Crystal & Space group & System & Theory & Calculated bandgap energy [eV] & lab value \\
\hline
In2Sn5 & Immm & (100) slab, 5.0 Å film & WC & 0.00 & - \\
germanium carbide & P3m1 & at 2 GPa & HSE06 hybrid DFT & 2.75 & - \\
Cu2CdGeTe2S2 & Fmm2 & - & HSE06 hybrid DFT & 0.77 & - \\
Rb2CdSnTe4 & I-42m & - & evGW0 & 2.20 & - \\
Au4Sc4TeSe7 & Pm & - & mTASK & 1.52 & - \\
gallium tantalate & Pnc2 & - & an optimally tuned hybrid with spin-orbit coupling & 5.61 & GaTaO4 (P2/c): band gap = 4.61 eV (powder, diffuse reflectance) \\
Ti3Al2 & C2/m & - & N12 & 0.00 & - \\
Cu7PtAu & Imm2 & - & DFT (PBEsol) & 0.00 & - \\